Task: estimate the r2SCAN+U result for a random alloy of NixMn1−xMoO4 (x = 0.75) (P2/c, monoclinic).
Answer: mean nearest-neighbour Ni–O distance 2.07 Å and mean nearest-neighbour Mn–O distance 2.13 Å

Q: What does r2SCAN give for Ag1 Mo2 Pd6 (P-6m2, hexagonal)?
A: The width of the photon-energy range with hyperbolic dispersion is 0.00 eV and the interband ε_2 averaged over 800–2500 nm is 51.

Q: What does r2SCAN+rVV10 give for a dilute Al solute in black P (Cmce) (remark: it replaces P)?
A: The enthalpy of dissolution of the solute from its elemental form is 0.33 eV, the heat of solution ΔH_sol at the solubility limit is 1.79 eV and the ΔV is 2.8 Å³ per solute atom.

Task: estimate the r2SCAN result for Ba1 Ca2 In6 O12 (P-6, hexagonal).
Answer: first-neighbor distance r(In–O) 2.13 Å, first-neighbor distance r(Ca–O) 2.38 Å and first-neighbor distance r(Ba–O) 2.70 Å

Q: What does HSE06 give for Ta2Nb3Pt (Cmmm)?
A: The calculated energy band gap is 0.00 eV.

Q: What does r2SCAN+rVV10 with HSE06 band edges give for a V_S center in P6 S18 Zn4 (C2/m, monoclinic) (Wyckoff 4i, x = 0.4, y = 0, z = 0.12, growth conditions giving the defect its lowest formation energy) (remark: further charges may be stable; From another starting structure this defect rearranged the whole cell, so a lower form exists, its energies are upper limits, and its levels may be wrong)?
A: The defect formation energy of the 0 charge state for E_F at the valence band edge is 1.14 eV, the defect formation energy of the -1 charge state for E_F at the valence band edge is 3.33 eV and the defect formation energy of the -2 charge state for E_F at the valence band edge is 5.55 eV.

Task: estimate the HSE06 result for F8 Fr3 Mo1 (I-42m, tetragonal).
Answer: calculated energy band gap 3.63 eV

Q: What does r2SCAN with HSE06 band edges give for a Ti_i center in O9 P2 Sr2 Ti1 (Cc, monoclinic) (remark: further charges may be stable)?
A: The no. of unpaired electrons for defect charge +4 is 0.00, the no. of unpaired electrons for defect charge +3 is 1, the no. of unpaired electrons for defect charge +2 is 2 and the no. of unpaired electrons for defect charge +1 is 1.

Q: What does SevenNet-0 (machine-learned potential) give for Nb1 O3 Sr1 (P4/mbm, tetragonal)?
A: The volume is 13.6 Å^3/atom.
Experimentally, Nb1 O3 Sr1 (Pnma) has a volume of 13.07 Å³/atom (diffraction).

Task: estimate the r2SCAN result for Al1 Rh1 Sc1 (Pnma, orthorhombic).
Answer: avg. Bader vol. (Sc) 11.1 Å3, avg. Bader vol. (Rh) 30.4 Å3 and avg. Bader vol. (Al) 9.3 Å3

Task: estimate the r2SCAN+U result for Co1 F6 Pt1 (R-3, rhombohedral) (300 K).
Answer: size of cubic forces relative to harmonic forces in per cent for classical thermal motion 17, percentage contribution of four-phonon processes to the scattering of heat-carrying phonons 8 and percent of lattice heat conduction due to interband phonon tunneling 3

Task: estimate the r2SCAN+U result for ZnMnF6 (R-3).
Answer: volume 11.7 Å^3/atom